Calculated properties

| Crystal | Space group | System | Method | Remark | Result | observed |
|---|---|---|---|---|---|---|
| Ag2AlBaF8 | No. 2 | - | r²SCAN | - | electron density of states mass 5.3 m_e; effective density of conduction states at 300 K 3.1e+20 per cm³; distance to the next conduction band of its spin 3.80 eV; distance to the conduction bottom of the other spin 3.50 eV; hole mass 8.0 m_e; hole density of states mass 6.7 m_e | - |
| Be2LiNaSb2 | No. 164 | +2.4% uniaxial strain along [11-20] | GGA-PBEsol | - | energy relative to the unstrained cell 3.476 meV/atom; uniaxial stress, positive in tension 2.341 GPa | - |
| YCuZnAs2 | P3m1 | - | HSE | - | calculated least direct gap 1.18 eV; calculated band gap with spin-orbit coupling 0.39 eV | - |
| Ce2Ni3PtSi4 | No. 115 | - | r²SCAN | - | calculated band gap with spin-orbit coupling 0.00 eV | - |
| PoSc | No. 194 | - | r²SCAN | - | volume 28.2 Å³ per atom | volume 26.50 Å³/atom (diffraction) |
| Ho2InPd2(100) surface | No. 127 | a half layer of In termination above Pd | r²SCAN | - | work function 3.94 eV | - |
| Ni4YbZn | No. 216 | - | GGA-PBEsol | - | lowest optical phonon at the zone centre (negative if imaginary) 119.3 cm⁻¹ | - |
| CaSe8Zr4 | No. 166 | - | r2SCAN+rVV10 | - | field gradient Vzz (Ca) -0.35 ×10²¹ V/m²; field gradient's asymmetry (Ca) 0.00; quadrupole coupling size (Ca) 0.347 MHz; highest NQR line (Ca) 0.074 MHz | - |
| SnGe3O8 | Immm | Ge on Sn's site, in the growth that favours it most | r2SCAN with HSE06 band edges | further charges may be stable; Its formation energy is below zero at every Fermi level, so either the crystal takes up this defect in bulk, or a competing phase that would limit it isn't listed | formation energy with Fermi level at valence band top (charge 0) -0.48 eV | - |
| PdAuF5 | C2/c | - | HSE | - | calculated band gap 1.68 eV | - |
| AlNb | No. 194 | - | PET-OMAD-S (machine-learned potential) | without LO-TO splitting | highest zone-center phonon 351 cm⁻¹ | - |
| Pd8ScTe2 | No. 71 | - | r²SCAN | - | permittivity at 633 nm (ε1) 2.5; permittivity at 633 nm (ε2) 21 | - |
| Cu2HfSeTe2 | No. 12 | - | HSE | - | calculated band gap 0.89 eV | - |
| Hf4NS5 | No. 12 | - | r²SCAN | - | electrons per atom (filled shells, Hf 5d) 2.5; band centre from the Fermi level (filled shells, Hf 5d) -3.78 eV; electrons per atom (filled shells, N 2p) 4.1; band centre from the Fermi level (filled shells, N 2p) -5.66 eV; electrons per atom (filled shells, S 3p) 4.5; band centre from the Fermi level (filled shells, S 3p) -3.93 eV | - |
| Ba6BiSe2Br3 | C2/m | - | r2SCAN+rVV10 | - | electrons per atom (filled shells, Ba 5p) 5.9; band centre from the Fermi level (filled shells, Ba 5p) -14.94 eV; electrons per atom (filled shells, Bi 6s) 1.8; band centre from the Fermi level (filled shells, Bi 6s) -10.55 eV; electrons per atom (filled shells, Bi 6p) 5.0; band centre from the Fermi level (filled shells, Bi 6p) -2.05 eV | - |
| Zn(H2PO2)2·H2O | No. 14 | - | r²SCAN | - | electron mass (at 16° from the normal to the ab plane) 0.84 m_e; electron mass (at 16° from a) 1.6 m_e; electron mass (along b) 4.0 m_e | - |